Benchmark for α-NaVO3

Static dielectric constant: calculated: DFT (r2SCAN) 6.61 | experiment: 17 (single crystal, along c)
Formation energy: calculated: DFT (r2SCAN) -2.502 eV/atom; BEEF-vdW, with its ensemble's spread -2.372 eV/atom; optB86b-vdW -2.445 eV/atom; DFT (PBE) -2.332 eV/atom; r²SCAN+D3(BJ) -2.502 eV/atom; rVV10 -2.469 eV/atom; DFT-LDA -2.524 eV/atom; the RPA on formation and cohesion (on r²SCAN's orbitals) -2.37 eV/atom; r²SCAN+U -2.386 eV/atom; hybrid DFT (HSE06) -2.385 eV/atom; BLYP -2.499 eV/atom; vdW-DF2 -2.644 eV/atom; PET-OMATPES (a learned potential that was trained on r²SCAN), at its own relaxed structure and not DFT's -2.447 eV/atom; r²SCAN+D4 -2.527 eV/atom | experiment: -1145.8 kJ/mol, or -2.3751 eV/atom (formation enthalpy, 298 K); -1147 kJ/mol, or -2.378 eV/atom (formation enthalpy, monoclinic, 298 K); -1191.6 kJ/mol, or -2.47 eV/atom (formation enthalpy, monoclinic, 298 K); -274.04 kcal/mol, or -2.3767 eV/atom (formation enthalpy, 298 K)
Band gap: calculated: DFT (r2SCAN) 3.62 eV; DFT (PBEsol) 3.25 eV; PBE0 5.80 eV; DFT-LDA 3.10 eV; rSCAN 3.47 eV; SCAN 3.54 eV; RPBE 3.22 eV; rVV10 3.05 eV; hybrid DFT (HSE06) 4.87 eV; MS2 3.55 eV; GW (G0W0 from r²SCAN) 5.83 eV; r²SCAN+D3 3.60 eV; DFT (PBE) 3.21 eV; WC 3.18 eV | experiment: 3.1 eV (powder, 295 K, diffuse reflectance)
Density: calculated: r²SCAN+rVV10 3.01 g/cm³; r²SCAN+U 2.92 g/cm³; DFT (PBE) 2.73 g/cm³; hybrid DFT (HSE06) 2.83 g/cm³; DFT (PBEsol) 2.873 g/cm³; DFT (r2SCAN) 2.92 g/cm³ | experiment: 2.91 g/cm³ (α, monoclinic, single crystal, calculated from measured cell, X-ray density)